NaCl-type SSr | GGA-PBEsol | coefficient of linear expansion at room temperature averaged over the three principal axes: 13.32 ×10⁻⁶ K⁻¹ | Grüneisen parameter at room temperature: 1.443 | constant-pressure heat capacity (Cp) at room temperature: 48.08 J/(mol K) | 298.15 K entropy: 67.74 J/(mol K) [lab value: linear thermal expansion coefficient = 14 10⁻⁶/K (rock salt, 298 K), heat capacity = 48.7 J/(mol K) (298 K), standard entropy = 71.1 J/(mol K) (298 K)]
B1 FNa, under an applied pressure of 6 GPa | LDA | coefficient of linear expansion at room temperature averaged over the three principal axes: 17.46 ×10⁻⁶ K⁻¹ | Grüneisen parameter at room temperature: 1.395 | constant-pressure heat capacity (Cp) at room temperature: 43.86 J/(mol K) | 298.15 K entropy: 42.52 J/(mol K) [lab value: FNa (Fm-3m) at ambient pressure: Grüneisen parameter = 1.5 (295 K, quoted experimental value), heat capacity = 45.4 J/(mol K) (298 K); FNa (NaCl type, Fm-3m) at ambient pressure: linear thermal expansion coefficient = 36 10⁻⁶/K; FNa (villiaumite, Fm-3m) at ambient pressure: standard entropy = 51.5 J/(mol K) (298 K)]
Cu | GGA-PBEsol | coefficient of linear expansion at room temperature averaged over the three principal axes: 14.02 ×10⁻⁶ K⁻¹ | Grüneisen parameter at room temperature: 2.012 | constant-pressure heat capacity (Cp) at room temperature: 24.23 J/(mol K) | 298.15 K entropy: 31.37 J/(mol K) [lab value: linear thermal expansion coefficient = 16.5 10⁻⁶/K (fcc, 298 K), Grüneisen parameter = 1.96 (fcc), heat capacity = 24.5 J/(mol K) (300 K), standard entropy = 33.15 J/(mol K) (native copper, 298 K)]
RbCuO (space group Cmcm) | PET-OMAD, quasi-harmonic to first order, at constant pressure (on a structure that the potential relaxed and DFT didn't) | heat capacity at constant pressure at 300 K by a learned potential: 66.6 J/(mol K)
chalcopyrite GaAlAs2 (space group I-42d) | PET-OMAD-S (machine-learned potential) | lowest q = 0 optical phonon frequency ν_opt (minus sign if imaginary): 77.33 1/cm | coefficient of linear expansion at room temperature averaged over the three principal axes: 4.431 ×10⁻⁶ K⁻¹ | Grüneisen parameter at room temperature: 0.524 | constant-pressure heat capacity (Cp) at room temperature: 91.24 J/(mol K) | 298.15 K entropy: 124.88 J/(mol K)
cubic BaRu4Sb12 (space group Im-3) | PBEsol, quasi-harmonic to first order, at constant pressure, with the electrons' part, if any | heat capacity at constant pressure at 300 K by PBEsol: 418 J/(mol K)
TaRe (space group Pm-3m) | r²SCAN, quasi-harmonic to first order, at constant pressure | constant-pressure heat capacity Cp at room temperature computed with the r2SCAN functional: 48.0 J/(mol K)
orthorhombic C4RuSc3 (space group Immm) | a learned potential, harmonic, at constant volume, on a structure that the potential relaxed and DFT didn't | constant-volume heat capacity CV at 298 K (MLIP, harmonic approximation): 143.2 J/(mol K)
AlB2-type TiB2 (space group P6/mmm), at 7.5 GPa | PET-OMAD-S (machine-learned potential) | lowest q = 0 optical phonon frequency ν_opt (minus sign if imaginary): 523.2 1/cm | coefficient of linear expansion at room temperature averaged over the three principal axes: 5.110 ×10⁻⁶ K⁻¹ | linear thermal expansion coefficient perpendicular to the c axis at room temperature: 2.306 ×10⁻⁶ K⁻¹ | CTE ∥ c at room temperature: 10.72 ×10⁻⁶ K⁻¹ | Grüneisen parameter at room temperature: 1.413 | constant-pressure heat capacity (Cp) at room temperature: 42.96 J/(mol K) [lab value: TiB2 (P6/mmm) at ambient pressure: linear thermal expansion coefficient = 7.8 10⁻⁶/K (mean coefficient), linear thermal expansion coefficient = 5.9 10⁻⁶/K (in the basal plane, 300 K, high-temperature X-ray powder diffraction), heat capacity = 44.1 J/(mol K) (298 K); TiB2 (hexagonal, P6/mmm) at ambient pressure: linear thermal expansion coefficient = 8.6 10⁻⁶/K (along c, 298 to 1273 K)]
rhombohedral GeMgS3 (space group R-3) | GGA-PBEsol | lowest q = 0 optical phonon frequency ν_opt (minus sign if imaginary): 100.6 1/cm | coefficient of linear expansion at room temperature averaged over the three principal axes: 10.95 ×10⁻⁶ K⁻¹ | Grüneisen parameter at room temperature: 1.271 | constant-pressure heat capacity (Cp) at room temperature: 113.40 J/(mol K) | 298.15 K entropy: 132.45 J/(mol K)
hexagonal Cd2K3Sb3Zn (space group P-62m) | a learned potential, harmonic, on a structure that the potential relaxed and DFT didn't | upper edge divided by lower edge of the lowest-frequency gap in the phonon spectrum computed with a machine-learning force field (1 without a gap): 1 | EZP (ML potential): 19.4 meV/atom | vibrational entropy at 298 K from a machine-learning potential: 411.3 J/(mol K)
monoclinic NbP2 (space group C2/m) | GGA-PBEsol | lowest q = 0 optical phonon frequency ν_opt (minus sign if imaginary): 166.1 1/cm | coefficient of linear expansion at room temperature averaged over the three principal axes: 5.191 ×10⁻⁶ K⁻¹ | Grüneisen parameter at room temperature: 1.132 | constant-pressure heat capacity (Cp) at room temperature: 64.23 J/(mol K) | 298.15 K entropy: 62.55 J/(mol K)
SrBe3O4 (space group P-62c) | a learned potential, harmonic, on a structure that the potential relaxed and DFT didn't | upper edge divided by lower edge of the lowest-frequency gap in the phonon spectrum computed with a machine-learning force field (1 without a gap): 1 | EZP (ML potential): 99.5 meV/atom | vibrational entropy at 298 K from a machine-learning potential: 104.8 J/(mol K)
Li3Ca4IrN4 (space group Pmmm) | a learned potential, harmonic, on a structure that the potential relaxed and DFT didn't | EZP (ML potential): 60.5 meV/atom | vibrational entropy at 298 K from a machine-learning potential: 256 J/(mol K)
orthorhombic ClPbSTl (space group Cmcm), temperature: 300 | self-consistent phonons (a learned potential corrected by r²SCAN+rVV10, on DFT's structure as the potential relaxed it when warm) | lowest static phonon frequency in the supercell at room temperature (SCPH, r2SCAN-corrected potential): 5 1/cm | static-limit frequency of the lowest-lying mode that doubles the unit cell, from SCPH at room temperature with a machine-learned potential corrected to the r2SCAN level: 7 1/cm | static frequency of the lowest Γ-point optical phonon at room temperature from SCPH with an r2SCAN-corrected potential: 19 1/cm | degree of anharmonicity at room temperature (SCPH, machine-learned potential corrected to r2SCAN): 0.45 | vibrational free energy at room temperature from SCPH with an r2SCAN-corrected potential: -77.4 meV/atom | SCPH vibrational entropy S_vib at room temperature (r2SCAN-corrected potential): 199.2 J/(mol K)
orthorhombic CO4Ta (space group Cmmm) | PBEsol, harmonic, at constant volume | constant-volume heat capacity at 298 K (PBEsol, harmonic approximation): 99.6 J/(mol K)
AgCaCl3 (space group C2/m), temperature: 300 | PET-OMAD, anharmonic (SCPH), at 300 K (on a structure that the potential relaxed and DFT didn't) | V(300 K) from SCPH with an ML potential: 26.18 Å³ per atom | vibrational entropy at room temperature from SCPH with a machine-learning potential: 202.0 J/(mol K)
monoclinic AgLiS4Y2 (space group C2/m), temperature: 300 | self-consistent phonons (a learned potential corrected by PBEsol, on DFT's structure as the potential relaxed it when warm) | vibrational Helmholtz free energy F_vib at room temperature from SCPH calculations with a PBEsol-corrected interatomic potential: -22.4 meV/atom | vibrational entropy at room temperature (SCPH, PBEsol-corrected ML potential): 265.6 J/(mol K)
rock salt HLi | GGA-PBE (remark: doubtful) | coefficient of linear expansion at room temperature averaged over the three principal axes: 30.30 ×10⁻⁶ K⁻¹ | Grüneisen parameter at room temperature: 1.162 | constant-pressure heat capacity (Cp) at room temperature: 28.24 J/(mol K) | 298.15 K entropy: 19.030 J/(mol K) [lab value: linear thermal expansion coefficient = 36.5 10⁻⁶/K (300 K, quoted in Table 2), heat capacity = 27.9 J/(mol K) (298.15 K), standard entropy = 20 J/(mol K) (cubic)]
Cu3SbS3 (space group R-3) | a learned potential, harmonic, on a structure that the potential relaxed and DFT didn't | upper edge divided by lower edge of the lowest-frequency gap in the phonon spectrum computed with a machine-learning force field (1 without a gap): 1.12 | EZP (ML potential): 32.5 meV/atom | vibrational entropy at 298 K from a machine-learning potential: 261.8 J/(mol K) [lab value: Cu3SbS3 (phase not stated): standard entropy = 269.5 J/(mol K) (298 K, EMF)]
CsHf2Se6 (space group Immm) | PBEsol, harmonic | PBEsol first phonon gap edge ratio (upper/lower, 1 if gapless): 1.03 | ZPE (PBEsol): 24.5 meV/atom | PBEsol vibrational entropy S_vib at 298 K: 354.6 J/(mol K) | constant-volume heat capacity at 298 K (PBEsol, harmonic approximation): 216.0 J/(mol K)
MgAg2Cd (space group Fm-3m) | GGA-PBEsol | lowest q = 0 optical phonon frequency ν_opt (minus sign if imaginary): 94.59 1/cm | coefficient of linear expansion at room temperature averaged over the three principal axes: 20.87 ×10⁻⁶ K⁻¹ | Grüneisen parameter at room temperature: 2.402 | constant-pressure heat capacity (Cp) at room temperature: 101.32 J/(mol K) | 298.15 K entropy: 169.80 J/(mol K)
zinc blende SZn, under an applied pressure of 10 GPa | PET-OMAD-S (machine-learned potential) | coefficient of linear expansion at room temperature averaged over the three principal axes: 1.496 ×10⁻⁶ K⁻¹ | Grüneisen parameter at room temperature: 0.259 | constant-pressure heat capacity (Cp) at room temperature: 43.54 J/(mol K) | 298.15 K entropy: 56.44 J/(mol K) [lab value: SZn (F-43m) at ambient pressure: linear thermal expansion coefficient = 7 10⁻⁶/K (m-SZn grade), standard entropy = 57.7 J/(mol K) (298 K, more stable of two crystalline forms); SZn (sphalerite, F-43m) at ambient pressure: heat capacity = 46.02 J/(mol K) (298 K); SZn (zincblende, F-43m) at ambient pressure: Grüneisen parameter = -0.14 (low-temperature limit, from thermal expansion)]
cubic La3Te4 (space group I-43d) | PBEsol, quasi-harmonic to first order, at constant pressure, with the electrons' part, if any | heat capacity at constant pressure at 300 K by PBEsol: 179.2 J/(mol K)